Computed values

compound, symmetry, system, theory, remark, net magnetic moment [μB/atom], experimental value
Ba3IrO6, Fm-3m, -, DFT (r2SCAN), -, 0.30, -
MgCoAs2O7, P21/c, -, r2SCAN+U, -, 0.00, -
Pr2Pd3P4, #21, -, DFT (r2SCAN), 4f moments left out, 0.00, -
Rb4Ag3NpBr12, #229, -, r2SCAN+U, -, 0.00, -
Sc7Ga2Te2, #44, -, DFT (r2SCAN), -, 0.00, -
LuCo4Sn3Sb9, #146, -, r2SCAN+rVV10, -, 0.00, -
TlCu2F4, #15, -, r2SCAN+U, -, 0.00, -
Ag2CdO4, #141, -, DFT (r2SCAN), -, 0.00, -
V5Te8, #12, -, DFT (r2SCAN), -, 0.71, -
Fe4Pd4Ni5, -, "(100)-cut slab, thickness ≈ 9 Å, indices referred to the ordered cell, Co substituted for the outermost Fe", hybrid DFT (HSE06), -, 1.34, -
Fe3CoPdCu, P3m1, -, MS-PBEl, -, 1.69, -
ThCr2Si2-type LaCo2P2, -, at 6 GPa, hybrid DFT (HSE06), -, 0.33, "LaCo2P2 (I4/mmm): net moment = 0.184 μB/atom (at 2 K, from Arrott plots of the magnetisation, on a single crystal)"
Ti6Pd5Sn, Immm, -, DFT (r2SCAN), -, 0.00, -
CrRuFe2P4, #6, -, TM, -, 0.27, -
Cd4PTe2I, #31, -, r2SCAN+rVV10, -, 0.00, -
Cr5Rh6Ge, #71, -, DFT (r2SCAN), -, 0.00, -
ferberite (iron(II) tungstate), -, -, PBE0, in its own antiferromagnetic order, 0.00, -
K6Yb3P5S20, #15, -, r2SCAN+D4, -, 0.09, -
Hf8CoPd9Sn8, #216, -, DFT (r2SCAN), the magnetic order is undecided, 0.00, -
BiGeSe, #12, -, r2SCAN+rVV10, -, 0.00, -
LaNiB, #129, -, DFT (r2SCAN), the magnetic order is undecided, 0.00, -
Na3Os5Pb2, #147, -, DFT (r2SCAN), -, 0.00, -
Sc2CoSn2, #141, -, DFT (r2SCAN), -, 0.20, -
CuNpSe2, #14, -, DFT (r2SCAN), -, 1.00, -